Q: What does r²SCAN+rVV10 give for a (010)-oriented surface of germanium selenide (GeSe) (space group Imm2) (15.8 Å film)?
A: The surface ionization energy is 5.29 eV.
Experiment gives GeSe (orthorhombic (GeS-type, Pnma)) a surface ionisation energy of 5.47 eV (photoemission).

Task: estimate the r2SCAN result for Al₂Co₇Y₃ (space group R3̄m).
Answer: states at the Fermi level per eV per atom of its element (Y 4d) 0.43, states at the Fermi level per eV per atom of its element (Co 3d) 0.69 and states at the Fermi level per eV per atom of its element (Al 3p) 0.23

Q: What does r2SCAN give for Zn₂Au₄ScLa (space group R3̄m)?
A: The volume is 19.9 Å³ per atom.

Task: estimate the r2SCAN result for Rh₇Sc₃As₄ (space group C2/m).
Answer: mean interband ε2 from 800 to 2500 nm 31

Q: What does r2SCAN give for wurtzite beryllium oxide (space group P6₃mc)?
A: The refractive indices for light polarised (across c) is 1.711 and the refractive indices for light polarised (along c) is 1.727.
Measurements on it find a refractive index of 1.719 (bromellite (β, hexagonal), at 589 nm, in the basal plane) and a refractive index of 1.7304 (single crystal, at 680 nm, along c, 295.55 K).

Q: What does r2SCAN give for RuGd₃ (space group Pnma)?
A: The density is 8.69 g/cm³.

Q: What does r²SCAN+rVV10 give for C7H8N2O3S (space group P-1)?
A: The elastic constant (C44) is 14.4 GPa, the elastic constant (C55) is 7.7 GPa, the elastic constant (C66) is 14.8 GPa, the elastic constant (C14) is 2.7 GPa, the elastic constant (C15) is -0.1 GPa and the elastic constant (C16) is -4.7 GPa.

Q: What does r2SCAN give for Cd and Zn on each other's sites in CdZn7Se8 (space group F-43m) (charge: 0)?
A: The energy to exchange two nearby atoms is -0.22 eV.

Task: estimate the r²SCAN with spin–orbit coupling result for holes in Ga2Te3 (space group Cc) (remark: The undoped crystal's own electrons and holes change the coefficient by 10 μV/K or more up to 10¹⁸ per cm³ at 900 K, and the second set's often at heavier doping and lower temperature too. Those values hang on the gap, and on giving electrons and holes the same relaxation time. r2SCAN usually makes a gap too narrow. HSE06 gives these bands a gap of 1.15 eV).
Answer: Seebeck coefficient at 600 K (doping 1e+18 per cm³) 509 μV/K, Seebeck coefficient at 600 K (doping 1e+19 per cm³) 317 μV/K, Seebeck coefficient at 600 K (doping 1e+20 per cm³) 156 μV/K and Seebeck coefficient at 600 K (doping 1e+21 per cm³) 62 μV/K

Task: estimate the r²SCAN+rVV10 result for Fm3̄m Rb₂PbCl₆(110)/F4̄3m GaSb(110).
Answer: work of separation 0.82 J/m², shortest distance across 2.25 Å and interface dipole 1.17 eV

Task: estimate the HSE06 result for a defect pair of Al on the Zr site and Ta on the Hf site in ordered Hf₀.₅Zr₀.₅O₂ (space group Pc) (an ordered alloy) (remark: the host may rearrange around Al_Zr–Ta_Hf(+2); the host may rearrange around Al_Zr(+1)).
Answer: binding energy (positive if they attract) (Fermi level at the host's own trapped hole's level) 0.10 eV

Q: What does r²SCAN with spin–orbit coupling give for ScTlSe₂ (space group R3̄m)?
A: The r2SCAN gap with the coupling is 0.73 eV.

Q: What does r2SCAN give for SnGa₂Ba₃O₈ (space group P3̄m1)?
A: The field gradient Vzz (Ga) is -10.1 ×10²¹ V/m², the field gradient's asymmetry (Ga) is 0.00, the quadrupole coupling size (Ga) is 41.7 MHz, the highest NQR line (Ga) is 20.8 MHz, the field gradient Vzz (Sn) is -1.15 ×10²¹ V/m² and the field gradient's asymmetry (Sn) is 0.00.

Task: estimate the HSE06 result for Sr₃B₆O₁₁F₂ (space group P2₁).
Answer: calculated band gap 7.24 eV

Task: estimate the r²SCAN with HSE06 band edges result for antisite Sc on the Bi sublattice in bismuth scandate (BiScO₃) (space group C2/c) (in the growth that favours it most) (remark: further charges may be stable).
Answer: formation energy with Fermi level in mid gap 1.25 eV

Task: estimate the r2SCAN result for stannite-type CoCu₂GeSe₄.
Answer: net magnetic moment 0.00 μB per atom

Task: estimate the r2SCAN result for Nb₃N(031) surface (space group Pnma).
Answer: work function 4.09 eV

Task: estimate the HSE06 result for a vacancy on the Na sublattice in TiNaCsO₃ (space group Cmcm) (remark: further charges may be stable).
Answer: transition level above valence band (+1/0) 0.53 eV, transition level below conduction band (+1/0) 4.63 eV, transition level above valence band (0/-1) 0.86 eV and transition level below conduction band (0/-1) 4.31 eV

Task: estimate the HSE06 result for SnZnLi₂F₆ (space group R3).
Answer: calculated band gap 4.57 eV

Q: What does r2SCAN give for CuPd₃Y₂Ge₄ (space group P4̄m2)?
A: The permittivity at 633 nm (ε1) is -6.7 and the permittivity at 633 nm (ε2) is 11.

Task: estimate the r2SCAN result for Ba2Pd5Cu5 (space group Pmmm).
Answer: mean interband ε2 from 800 to 2500 nm 20

Q: What does r2SCAN give for Al₃PSb₂ (space group P3m1)?
A: The formation energy is -0.35 eV per atom.

Task: estimate the r²SCAN+rVV10 with HSE06 band edges result for a vacancy on the Mg sublattice in ordered Mg₀.₂₅Cd₀.₂₅Zn₀.₅Se (space group I4̄2m) (remark: further charges may be stable).
Answer: transition level above valence band (+2/0) 0.46 eV, transition level below conduction band (+2/0) 1.98 eV, transition level above valence band (-1/-2) 1.21 eV and transition level below conduction band (-1/-2) 1.22 eV

Task: estimate the r²SCAN+rVV10 result for Pm3̄m LaSn₃(110)/P6₃/mmc WS₂(0001) (remark: this method failed a lab check: work of separation).
Answer: work of separation 0.610 J/m²